Formula; Space group; System; measured; Functional; Result
GaIr2MgSc4; R-3m; -; -; DFT-r2SCAN; "hull distance 49 meV/atom; cohesive energy of the solid 5.11 eV per atom; total density of states (TDOS) at EF 0.53 per eV per atom; bare linear specific-heat coefficient γb 10.00 mJ/(mol K²); density 7.58 g/cm3; SOC-corrected formation energy -0.747 eV per atom"
Nb2Se4Te2V; P3m1; -; -; PBEsol+DMFT; γel 37.368 mJ/(mol K²)
Co2HfSi2; I4/mmm; at 6 GPa; -; PET-OMAD-S (machine-learned potential); "lowest optical-branch frequency at the BZ center (negative for an imaginary mode) 149.2 cm⁻¹; average linear thermal expansion coefficient at room temperature 7.592 ppm/K; thermodynamic Grüneisen parameter γth at room temperature 1.802; constant-pressure heat capacity (Cp) at room temperature 105.80 J/(mol K); S at 298.15 K 116.35 J/(mol K)"
Ca2InIr2; Immm; -; -; DFT-r2SCAN; "hull distance 12 meV/atom; cohesive energy of the solid 4.71 eV per atom; total density of states (TDOS) at EF 0.36 per eV per atom; bare linear specific-heat coefficient γb 4.25 mJ/(mol K²); density 8.75 g/cm3; SOC-corrected formation energy -0.536 eV per atom"
Ba3Au4Al2; C2/m; -; -; DFT-r2SCAN; "hull distance 37 meV/atom; cohesive energy of the solid 3.70 eV per atom; total density of states (TDOS) at EF 0.47 per eV per atom; bare linear specific-heat coefficient γb 10.08 mJ/(mol K²); density 8.26 g/cm3; SOC-corrected formation energy -0.715 eV per atom"
Al2GeRh2; C2/m; -; -; PBEsol+DMFT; γel 4.710 mJ/(mol K²)
AgSc(SeO4)2; C2/m; -; -; DFT-r2SCAN; "molar heat capacity at constant volume at 50 K 58 J/(mol K); molar heat capacity at constant volume at 100 K 114 J/(mol K); molar heat capacity at constant volume at 200 K 184 J/(mol K); molar heat capacity at constant volume at 298 K 222 J/(mol K); molar heat capacity at constant volume at 600 K 271 J/(mol K); molar heat capacity at constant volume at 1000 K 288 J/(mol K)"
C2HfPb2Zr3; P3m1; -; -; DFT-r2SCAN; "hull distance 0.0 meV/atom; cohesive energy of the solid 6.32 eV per atom; total density of states (TDOS) at EF 0.40 per eV per atom; bare linear specific-heat coefficient γb 7.60 mJ/(mol K²); density 9.99 g/cm3; SOC-corrected formation energy -0.785 eV per atom"
Co2NiPd3; P1; -; -; PBEsol+DMFT; γel 184.68 mJ/(mol K²)
ScCu4Ga; F-43m; -; -; DFT-r2SCAN; "hull distance 0.0 meV/atom; cohesive energy of the solid 4.02 eV per atom; total density of states (TDOS) at EF 0.05 per eV per atom; bare linear specific-heat coefficient γb 0.78 mJ/(mol K²); density 7.52 g/cm3"
Cr11NiS16; C2/m; -; -; DFT-r2SCAN; "hull distance 14 meV/atom; cohesive energy of the solid 4.21 eV per atom; total density of states (TDOS) at EF 0.22 per eV per atom; bare linear specific-heat coefficient γb 14.3 mJ/(mol K²); density 4.08 g/cm3"
C54-Si2Ti; -; -; Sommerfeld coefficient = 3.36 mJ/(mol K²) (from 1.6 to 22 K, from the heat capacity, on a single crystal); PBEsol+DMFT; γel 2.907 mJ/(mol K²)